Simulation summary

HSE06 predicts that Mg6FeO8 (Fm-3m) has a calculated direct band gap of 3.39 eV.
HSE06 gives Al3AgAs2Te2 (P-4m2) a calculated direct band gap of 1.64 eV.
HSE06 predicts that CdGeO3 perovskite has a calculated direct band gap of 2.94 eV.
r2SCAN+U predicts that Na2CuGaF7 (C2/c) has a calculated direct band gap of 2.82 eV.
HSE06 gives Rb2SrU2S7 (I4/mmm) a calculated direct band gap of 1.97 eV.
HSE06 gives Pd2HgCsF8 (P-1) a calculated direct band gap of 0.79 eV.
HSE06 predicts that KSbSe2 (P-1) has a calculated direct band gap of 2.13 eV and a calculated Eg^SOC of 2.04 eV.
HSE06 gives Fe6Ta4O19 (P-31m) a calculated direct band gap of 3.66 eV.
HSE06 predicts that layered antiperovskite Li7O2Br3 (I4/mmm) has a calculated direct band gap of 6.23 eV and a calculated Eg^SOC of 5.93 eV.
r2SCAN+rVV10 gives Ca4Bi2O (I4/mmm) a calculated direct band gap of 1.44 eV and a calculated Eg^SOC of 0.63 eV.
HSE06 gives ScY3O4Br4 (Amm2) a calculated direct band gap of 5.39 eV, a calculated Eg^SOC of 5.11 eV and a calculated minimum vertical band gap in the presence of SOC of 5.26 eV.
r²SCAN gives CaReO4Cl·2H2O (Cmcm) a calculated direct band gap of 3.83 eV and a calculated Eg^SOC of 3.65 eV.
HSE06 gives Ba2FeHP4O14 (P1) a calculated direct band gap of 4.18 eV.
HSE06 predicts that C6H9N3S (P-1) has a calculated direct band gap of 3.76 eV and a calculated Eg^SOC of 3.74 eV.
As measured, LiZnAs (F-43m) has a band gap of 1.51 eV (300 K, optical absorption edge). HSE06 gives half-Heusler LiZnAs (F-43m) a calculated direct band gap of 1.66 eV.
r2SCAN+U gives Mn2NdO5 (Pbam) (remark: 4f levels left out) a calculated direct band gap of 1.86 eV.
HSE06 predicts that SnGaSrH (P3m1) has a calculated direct band gap of 1.21 eV, a calculated Eg^SOC of 0.74 eV and a calculated minimum vertical band gap in the presence of SOC of 1.05 eV.
HSE06 predicts that double perovskite TmSr2SbO6 (remark: 4f levels left out) has a calculated direct band gap of 5.76 eV, a calculated Eg^SOC of 5.69 eV and a calculated minimum vertical band gap in the presence of SOC of 5.76 eV.
HSE06 predicts that C17H15BrO4 (P-1) has a calculated direct band gap of 4.62 eV and a calculated Eg^SOC of 4.62 eV.
HSE06 gives BaLaAuSe3 (Cmcm) a calculated direct band gap of 2.25 eV, a calculated Eg^SOC of 2.04 eV and a calculated minimum vertical band gap in the presence of SOC of 2.16 eV.
HSE06 predicts that EuAg3MgIr3S8O32 (C2/m) has a calculated direct band gap of 1.81 eV.
HSE06 predicts that Ga2NiTeO6 (C2/c) has a calculated direct band gap of 4.04 eV and a calculated Eg^SOC of 3.92 eV.
HSE06 predicts that AgPdIrO4 (Imma) has a calculated direct band gap of 0.51 eV.
HSE06 gives MgNH (P6/m) a calculated direct band gap of 3.54 eV and a calculated Eg^SOC of 3.51 eV.